Within HSE06, Nb substituting for Sc in scheelite-type ScVO4 (I41/a) (1 in 8) is found to have a unit-cell edge length a of 4.833 Å, a unit-cell parameter c of 10.62 Å, an average distance from the impurity site to the 8 nearest atoms of 2.118 Å and a change in average atomic volume of -0.430 %.
BeAl<sub>6</sub>O<sub>10</sub> (P2<sub>1</sub>/c, no. 14) was studied in PBE, where its unit-cell edge length a equals 9.014 Å, its b-axis lattice constant equals 13.966 Å, its unit-cell parameter c equals 9.650 Å and its β angle equals 90.02 deg.
Within PBEsol, Cs<sub>2</sub>ZnGe<sub>3</sub>Se<sub>8</sub> (P2<sub>1</sub>2<sub>1</sub>2<sub>1</sub>, no. 19) is found to have a unit-cell edge length a of 7.540 Å, a b-axis lattice constant of 12.567 Å and a unit-cell parameter c of 17.635 Å. In the lab, it shows a = 7.576, b = 12.619, c = 17.654 Å (293 K, diffraction, on the paper's own axes).
BiSbO<sub>2</sub>Se (Cmmm, no. 65) (-2.25% biaxial strain parallel to (001)) was studied in r2SCAN, where its unit-cell edge length a equals 5.283 Å, its b-axis lattice constant equals 11.89 Å, its unit-cell parameter c equals 5.500 Å, its ρ equals 8.495 g/cc, its average nearest-neighbor distance ⟨d<sub>NN</sub>⟩ equals 2.418 Å and its minimum first-shell distance around Bi equals 2.348 Å.
rhombohedral BN (+2% uniaxial deformation along [11-20]) was studied in r²SCAN+rVV10, where its unit-cell edge length a equals 2.507 Å, its unit-cell parameter c equals 9.682 Å, its ρ equals 2.319 g/cc, its average nearest-neighbor distance ⟨d<sub>NN</sub>⟩ equals 1.445 Å, its minimum first-shell distance around N equals 1.445 Å and its longest N–X distance (X = first-shell neighbor) equals 1.462 Å. Experimentally, unstrained BN (r-BN, R3m) has a = 2.504, c = 10.01 Å. Experimentally, unstrained BN (rhombohedral, R3m) has a density of 2.25 g/cm³.
WMoSTe<sub>3</sub> (P3m1, no. 156) was studied in r²SCAN+rVV10, where its unit-cell edge length a equals 3.446 Å, its unit-cell parameter c equals 27.65 Å, its ρ equals 8.112 g/cc and its average nearest-neighbor distance ⟨d<sub>NN</sub>⟩ equals 2.627 Å.
Within r2SCAN, Sr2Ti2Sb2OF2 (I4/mmm) is found to have a unit-cell edge length a of 4.098 Å and a unit-cell parameter c of 21.08 Å. As measured, Sr2Ti2Sb2OF2 (I4/mmm) has a = 4.109 Å.
Within r²SCAN+rVV10, dimorphite (As<sub>4</sub>S<sub>3</sub>) is found to have a unit-cell edge length a of 9.148 Å, a b-axis lattice constant of 7.949 Å and a unit-cell parameter c of 10.197 Å. In the lab, it shows a = 11.21, b = 9.9, c = 6.58 Å (diffraction, on the paper's own axes).
alpha-TiAu was studied in HSE06, where its unit-cell edge length a equals 3.272 Å and its unit-cell parameter c equals 6.229 Å. Measurements on it find a = 3.335, c = 6.028 Å.
Within r2SCAN, Ca<sub>2</sub>Al<sub>3</sub>GaTe<sub>8</sub> (Pm, no. 6) is found to have a unit-cell edge length a of 6.682 Å, a b-axis lattice constant of 11.54 Å, a unit-cell parameter c of 6.687 Å, a ρ of 4.619 g/cc, an average nearest-neighbor distance ⟨d<sub>NN</sub>⟩ of 2.737 Å and a β angle of the conventional unit cell of 119.3 deg.
Within r2SCAN, cristobalite-type PNO (I2<sub>1</sub>2<sub>1</sub>2<sub>1</sub>, no. 24) (-1% biaxial strain parallel to (010)) is found to have a unit-cell edge length a of 4.396 Å, a b-axis lattice constant of 4.772 Å, a unit-cell parameter c of 6.945 Å, a ρ of 2.780 g/cc, an average nearest-neighbor distance ⟨d<sub>NN</sub>⟩ of 1.568 Å and a minimum first-shell distance around O of 1.588 Å.
Within PBE0, Na<sub>3</sub>VB<sub>6</sub>O<sub>13</sub> (P2<sub>1</sub>2<sub>1</sub>2<sub>1</sub>, no. 19) (remark: it relaxed far from the starting structure) is found to have a unit-cell edge length a of 7.701 Å, a b-axis lattice constant of 10.231 Å and a unit-cell parameter c of 12.702 Å. When Na3VB6O13 (P212121) is measured, a = 7.736, b = 10.188, c = 12.57 Å (273 K, diffraction, on the paper's own axes).
The point defect Te<sub>Se</sub> (site 3 of 4) in a sheet of PtSSe (on 1 of 12 sublattice sites) was studied in r2SCAN, where its unit-cell edge length a equals 3.626 Å, its b-axis lattice constant equals 12.56 Å, its out-of-plane distance between the outermost atoms equals 3.024 Å, its average distance from the impurity site to the 3 nearest atoms equals 2.635 Å and its relative variation of the area per atom equals 0.581 %.
Cd<sub>2</sub>Sc<sub>3</sub>InO<sub>8</sub> (R-3m, no. 166) (-3.6% biaxial strain parallel to (0001)) was studied in r2SCAN, where its unit-cell edge length a equals 6.162 Å, its unit-cell parameter c equals 16.19 Å, its ρ equals 5.637 g/cc, its average nearest-neighbor distance ⟨d<sub>NN</sub>⟩ equals 2.107 Å, its minimum first-shell distance around O equals 2.082 Å and its longest O–X distance (X = first-shell neighbor) equals 2.171 Å.
TaRh (P4/nmm, no. 129) was studied in r2SCAN, where its unit-cell edge length a equals 3.258 Å and its unit-cell parameter c equals 6.038 Å.
Within r2SCAN, In<sub>2</sub>GaPAs<sub>2</sub> (Imm2, no. 44) is found to have a unit-cell edge length a of 4.144 Å, a b-axis lattice constant of 12.51 Å, a unit-cell parameter c of 5.905 Å, a ρ of 5.207 g/cc and an average nearest-neighbor distance ⟨d<sub>NN</sub>⟩ of 2.482 Å.
Within r2SCAN, AgCuZnGeTe<sub>4</sub> (I-4, no. 82) is found to have a unit-cell edge length a of 6.130 Å, a unit-cell parameter c of 12.29 Å, a ρ of 5.897 g/cc and an average nearest-neighbor distance ⟨d<sub>NN</sub>⟩ of 2.607 Å.
trippkeite CuAs<sub>2</sub>O<sub>4</sub> was studied in BLYP (remark: it relaxed far from the starting structure), where its unit-cell edge length a equals 9.923 Å and its unit-cell parameter c equals 5.744 Å. Measurements on it find a = 8.592, c = 5.573 Å (diffraction).
Mg5Y (P4/mmm) was studied in r2SCAN, where its unit-cell edge length a equals 3.546 Å, its unit-cell parameter c equals 11.51 Å, its ρ equals 2.414 g/cc and its average nearest-neighbor distance ⟨d<sub>NN</sub>⟩ equals 3.111 Å.
A-type Tb<sub>2</sub>O<sub>3</sub> was studied in PBEsol, where its unit-cell edge length a equals 3.662 Å, its unit-cell parameter c equals 5.765 Å, its ρ equals 9.075 g/cc, its average nearest-neighbor distance ⟨d<sub>NN</sub>⟩ equals 2.271 Å and its smallest interatomic separation equals 2.202 Å. As measured, Tb2O3 (cubic, Ia-3) has a density of 7.81 g/cm³.
The point defect Hg<sub>Ga</sub> (site 2 of 3) in In<sub>5</sub>Ga<sub>3</sub>Se<sub>5</sub>S<sub>3</sub> (P3m1, no. 156) (11.1% Hg doping) was studied in r²SCAN+D3(BJ), where its unit-cell edge length a equals 3.884 Å, its unit-cell parameter c equals 32.52 Å, its average distance from the impurity site to the 4 nearest atoms equals 2.694 Å and its change in average atomic volume equals 0.263 %.
Within BEEF-vdW, Ba<sub>4</sub>Ru<sub>3</sub>O<sub>10</sub> (Cmce, no. 64) is found to have a unit-cell edge length a of 5.846 Å, a b-axis lattice constant of 13.385 Å and a unit-cell parameter c of 13.306 Å. Experiment gives it a = 5.767, b = 13.245, c = 13.064 Å (10 K, neutron powder diffraction, on the paper's own axes).
Within r2SCAN, the point defect Hf<sub>Y</sub> in zircon-type YVO<sub>4</sub> (on 1 of 6 sublattice sites) is found to have a unit-cell edge length a of 7.058 Å, a unit-cell parameter c of 6.269 Å, an average distance from the impurity site to the 8 nearest atoms of 2.231 Å and a change in average atomic volume of -2.438 %.
Fr<sub>6</sub>Ga<sub>8</sub>Sn (Cm, no. 8) (two solute atoms far from each other) was studied in r2SCAN, where its unit-cell edge length a equals 9.204 Å, its b-axis lattice constant equals 16.81 Å, its unit-cell parameter c equals 14.41 Å and its shortest Sn–Sn distance equals 4.821 Å.
Within PBEsol, Ca<sub>4</sub>PAsI<sub>2</sub> (P2/m, no. 10) is found to have a unit-cell edge length a of 7.424 Å, a b-axis lattice constant of 4.286 Å, a unit-cell parameter c of 7.740 Å, a ρ of 3.700 g/cc, an average nearest-neighbor distance ⟨d<sub>NN</sub>⟩ of 2.964 Å and a β angle of the conventional unit cell of 108.6 deg.
Zn<sub>2</sub>MoO<sub>4</sub>(SeO<sub>3</sub>) (P2<sub>1</sub>, no. 4) was studied in B3LYP (remark: it relaxed far from the starting structure), where its unit-cell edge length a equals 5.297 Å, its b-axis lattice constant equals 9.262 Å, its unit-cell parameter c equals 7.389 Å and its β angle equals 92.20 deg.
Sb<sub>2</sub>O<sub>5</sub> (C2/c, no. 15) was studied in revPBE, where its unit-cell edge length a equals 12.962 Å, its b-axis lattice constant equals 4.954 Å, its unit-cell parameter c equals 5.554 Å and its β angle equals 103.49 deg. When Sb2O5 (C2/c) is measured, a = 12.65, b = 4.78, c = 5.42 Å (powder, X-ray diffraction, on the paper's own axes).
Within r2SCAN, EuCdGeS4 (Ama2) is found to have a unit-cell edge length a of 10.213 Å, a b-axis lattice constant of 10.138 Å and a unit-cell parameter c of 6.480 Å.
Al<sub>2</sub>PAs (P3m1, no. 156) (+3% uniaxial deformation along [0001]) was studied in r2SCAN, where its unit-cell edge length a equals 3.912 Å, its unit-cell parameter c equals 6.660 Å, its ρ equals 3.008 g/cc, its average nearest-neighbor distance ⟨d<sub>NN</sub>⟩ equals 2.415 Å, its minimum first-shell distance around P equals 2.400 Å and its longest P–X distance (X = first-shell neighbor) equals 2.421 Å.
Within r2SCAN, BaAgGa<sub>3</sub> (I4mm, no. 107) (+0.8% biaxial strain parallel to (001)) is found to have a unit-cell edge length a of 4.573 Å, a unit-cell parameter c of 11.09 Å, a ρ of 6.505 g/cc, an average nearest-neighbor distance ⟨d<sub>NN</sub>⟩ of 2.846 Å, a minimum first-shell distance around Ag of 2.680 Å and a longest Ag–X distance (X = first-shell neighbor) of 2.706 Å.
Rh<sub>3</sub>Sn (Fmmm, no. 69) was studied in r2SCAN, where its unit-cell edge length a equals 5.643 Å, its b-axis lattice constant equals 5.644 Å, its unit-cell parameter c equals 7.586 Å, its ρ equals 11.75 g/cc, its average nearest-neighbor distance ⟨d<sub>NN</sub>⟩ equals 2.753 Å and its average distance from Sn to its 12 nearest neighbors equals 2.776 Å.
Within r2SCAN, Nb2WCrC2 (P4mm) is found to have a unit-cell edge length a of 3.158 Å and a unit-cell parameter c of 7.392 Å.